Calculated properties

At the DFT-r2SCAN level, the 121Sb Mössbauer spectrum of Pd₂NiSb₄ (space group C2/m) shows a site-averaged isomer shift δIS (rel. to InSb) of -0.96 mm/s.
At the r²SCAN+rVV10 level, La₃P₂S (space group Immm) shows a DOS at the Fermi level of 0.28 per eV per atom.
According to r²SCAN+rVV10, C₅H₇CdCl₂NO₂ (space group P2₁2₁2₁) has a theoretical Eg^dir of 3.73 eV.
According to r²SCAN+rVV10 shifted to the HSE06 gap, UAc₂Rb₂Se₆ (space group C2/m) has a theoretical E_onset − Eg of 0.11 eV, an energy at which direct absorption first reaches 10 per micrometre of 3.94 eV, an α at 589 nm (direct transitions only) of 0.00 per μm and an ideal solar cell efficiency for a 0.5 μm thick absorber with direct absorption only of 2.3 %.
At the r²SCAN+U level, A-site-ordered perovskite Al₄Mn₃YO₁₂ shows a formation energy of -2.98 eV per atom.
At the DFT-r2SCAN level, ZnSmAsO (space group P4/nmm) shows an effective mass of conduction electrons within the a–b plane of 0.20 mₑ and an electron effective mass along [001] of 1.1 mₑ.
At the DFT-r2SCAN level, TaNaS₂ (space group P6̄m2) shows an average volume per atom of 17.8 Å³/atom.
At the r²SCAN+rVV10 with HSE06 band edges level, Al_{Be} in Sn₂CdBeAs₄ (space group I4̄) (remark: further charges may be stable) shows a (0/+) defect level above the top of the valence band of 0.83 eV and a (0/+) defect level below the bottom of the conduction band of 0.01 eV.
At the r²SCAN+D4 level, Al₃GaP₃As (space group Pmm2) shows a lowest zone-centre optic mode frequency (negative when imaginary) of 90.57 cm⁻¹, an average high-frequency dielectric constant of 8.019 and a zero-frequency electronic refractive index (directional average) of 2.832.
At the DFT-HSE06 level, Mg_{Zr} in amorphous ZrO₂ (remark: this method missed its lab check; a learned potential made the glass) shows a standard deviation over sites of the vertical charge transition level above the VBM, charge -1 to -2 of 0.33 eV.
According to DFT-r2SCAN, kesterite CZTSe (space group I4̄) (-3% uniaxial strain parallel to [001]) has an average volume per atom of 22.9 Å³/atom. Experimentally, unstrained Cu2ZnSnSe4 (I-42m) has a volume of 22.93 Å³/atom (diffraction).
According to r²SCAN+rVV10, Ti₃AlC (100) grown on Ta₄N₅ (001) has a work of separation of 4.60 J m⁻², a shortest interatomic distance across the interface of 2.02 angstrom and a contact potential Vc of 1.54 eV.